1. gadolinium hexaboride (GdB₆) (Pm-3m, No. 221): PBEsol isotropic shear modulus 97.0 GPa, isotropic Young's modulus 246 GPa, isotropic Poisson's ratio 0.265, elastic constant C11 479 GPa, elastic constant C12 22.2 GPa, elastic constant C13 22.2 GPa; vs measured: Young's modulus 209 GPa (polycrystal, 96.7% dense), C11 467 GPa (single crystal, 200 K, ultrasonic), C12 51 GPa (single crystal, 200 K, ultrasonic)
2. MgZn2O3 (Imm2), at 600 K: r2SCAN lattice thermal conductivity (a) 17 W/(m K), lattice thermal conductivity (b) 12 W/(m K), lattice thermal conductivity (c) 14 W/(m K)
3. PtSe₂ monolayer/NiSi₂(110) interface: r2SCAN+rVV10 unrelaxed work of separation 0.507 J/m², spacing 2.867 Å, work function of the contact 4.796 eV, change of vacuum level on adding the sheet 0.090 eV
4. ordered LaGe₀.₅Si₀.₅ (C2/m, No. 12): r2SCAN elastic constant (C46) -1.5 GPa